Simulation summary

KPrSiSe4 (P21) | r2SCAN+rVV10 and r2SCAN | elastic constant (C44): 10.6 GPa | elastic constant (C55): 14.1 GPa | elastic constant (C66): 14.0 GPa | elastic constant (C15): -9.6 GPa | elastic constant (C25): 0.7 GPa | elastic constant (C35): 1.7 GPa
Al2 Cu1 Pd8 (C2/m) | r²SCAN | elastic constant (C44): 64.8 GPa | elastic constant (C55): 28.6 GPa | elastic constant (C66): 74.1 GPa | elastic constant (C15): -22.7 GPa | elastic constant (C25): 12.1 GPa | elastic constant (C35): 13.4 GPa
Au2 Ba1 La1 (P2_1/m) | r²SCAN | wavelength (dip in reflectance): 420 nm | reflectance (dip in reflectance): 29 %
Sc3Pb (Pm-3m) | r²SCAN | density of states within about 0.2 eV of the Fermi level: 2.170 states/eV per atom | mean Fermi velocity: 1.850 10⁵ m/s
Cr1 F1 Li2 O2 (P-3m1) | r2SCAN+U | quadrupole coupling size (Cr): 1.00 MHz | highest NQR line (Cr): 0.502 MHz | field gradient Vzz (O): -1.18 ×10²¹ V/m² | field gradient's asymmetry (O): 0.15 | quadrupole coupling size (O): 0.733 MHz | highest NQR line (O): 0.219 MHz
VTe4 (P4/mcc) | r2SCAN+rVV10 | net moment: 0.00 μB per atom
SrLa3Fe (Pm-3m) | r²SCAN | nearest neighbours (La–Fe): 2.84 Å | nearest neighbours (Sr–La): 4.02 Å
Al1 Ba2 P1 Sn1 (P2_1/m) | PBE0 | computed smallest direct gap: 1.534 eV
CrCoIr2 (Cmcm) | r²SCAN | states at the Fermi level per eV per atom of its element (Cr 3d): 0.59 | states at the Fermi level per eV per atom of its element (Co 3d): 0.63 | states at the Fermi level per eV per atom of its element (Ir 5d): 0.53
Cu1 Ga4 Mn2 (I4/mmm) | r²SCAN | electrons per atom (filled shells, Ga 4p): 2.3 | band centre from the Fermi level (filled shells, Ga 4p): -3.85 eV
Yb2CdS4 thiospinel | revPBE+D3 | computed band gap: 0.00 eV [measured: band gap 2.4 eV (powder, 300 K, optical)]
C1 Hf2 N3 Zr2 (P4/mmm) | r2SCAN-L | volume: 12.0 Å³ per atom
SnSeS (C2/m), at 300 K | r2SCAN+rVV10 | cubic forces at classical thermal displacements percent of harmonic: 16 | four phonon percent of heat carrying phonons scattering: 5 | tunnelling percent of conductivity: 1
Al2Ga2SbAs3 (Pmm2), +1.5% biaxial strain in the (001) plane, other dimensions held | HSE | lowest optical phonon at the zone centre (negative if imaginary): 61.69 cm⁻¹
Zn2SnGeN4 (I-4) | r²SCAN (remark: signs depend on the cell's orientation) | piezoelectric strain coefficient (d14): -4.0 pC/N | piezoelectric strain coefficient (d15): -0.5 pC/N | piezoelectric strain coefficient (d31): -0.8 pC/N | piezoelectric strain coefficient (d36): -3.7 pC/N
Ga2 O10 Rb2 Si3 (C2) | r²SCAN | electrons per atom (filled shells, Si 3p): 0.9 | band centre from the valence band top (filled shells, Si 3p): -3.81 eV | electrons per atom (filled shells, O 2p): 5.1 | band centre from the valence band top (filled shells, O 2p): -2.07 eV